| Compound | Space group | Case | experimental value | Functional | Remark | Net moment [μB per atom] |
|---|---|---|---|---|---|---|
| Gd2O3 | #167 | - | - | DFT-r2SCAN | - | 0.00 |
| HfTi4N4 | I4/m | - | - | DFT-r2SCAN | - | 0.00 |
| GaSbO4 | Cmmm | - | - | DFT-r2SCAN | - | 0.00 |
| KRhF6 | #148 | at 5 gigapascals | - | DFT-r2SCAN | - | 0.25 |
| Sc2Ni12P7 | #174 | - | - | DFT-r2SCAN | - | 0.00 |
| CsMnCl3·2H2O | #54 | - | - | r2SCAN+U | - | 0.00 |
| CaSc2O4 | C2/m | - | - | DFT-r2SCAN | - | 0.00 |
| LaBiZnFeO6 | #7 | - | - | r2SCAN+U | - | 0.00 |
| CrFeAl | #107 | - | - | DFT-r2SCAN | - | 0.00 |
| Mn3O5 | #2 | - | - | DFT-r2SCAN | - | 0.00 |
| Li8PbO6 | #148 | - | - | DFT-r2SCAN | - | 0.00 |
| LiLa2FeO6 | #148 | uniaxial [0001] strain of -0.75% | - | WC | not the ground state | 0.30 |
| Mn2FeGa | #216 | biaxially strained by -3% in the (001) plane, cell otherwise fixed | unstrained Mn2FeGa (tetragonal Heusler (D0_22-type), I4/mmm): saturation moment per atom 0.1775 μB (5 K, magnetometry) | revTPSS | doubtful | 0.26 |
| Ga5Sb3Te3 | #25 | - | - | r2SCAN+rVV10 | - | 0.00 |
| Cs7Sn7SbSe12 | #146 | - | - | rev-vdW-DF2 | - | 0.00 |
| W2MoMn5B2 | #127 | - | - | DFT-r2SCAN | - | 0.00 |
| FePd4Pt4 | #12 | same cell size and shape as FePd4Ni4 | - | DFT-HSE06 | - | 0.63 |
| CsCl-type MnRh | - | magnetic ordering: UUD | - | DFT (LDA) | - | 0.65 |
| W3VS2Se4Te2 | #156 | - | - | rev-vdW-DF2 | - | 0.07 |
| Ca2MnSe3 | #63 | ↑↓↑↓ spin stacking of (001) planes | - | DFT-r2SCAN | - | 0.00 |
| Fe2SiO5 | #141 | - | - | r2SCAN+U | - | 0.00 |
| B2 ZrIr | - | - | - | vdW-DF2 | - | 0.00 |
| FeAs2O7 | #5 | - | - | r2SCAN+U | - | 0.40 |
| LuFeBC | #26 | - | - | DFT-r2SCAN | - | 0.51 |
| Ag2IrCl2F4 | #2 | - | - | DFT-r2SCAN | - | 0.00 |
| TlNiGaO4 | #74 | - | - | r2SCAN+U | - | 0.00 |
| HfVSe4 | #164 | SL with (m, n) = (1, 1) | - | rev-vdW-DF2 | - | 0.18 |
| BaGa2TiO6 | #162 | - | - | DFT-r2SCAN | - | 0.00 |
| AuVS2 | #194 | - | - | DFT-r2SCAN | - | 0.00 |
| L21 Ni2ZrAl | - | - | - | vdW-DF2 | - | 0.00 |
| LiTeO2Br | P21/m | - | - | DFT-r2SCAN | - | 0.00 |
| LiPuCl6 | #162 | - | - | r2SCAN+rVV10 | - | 0.00 |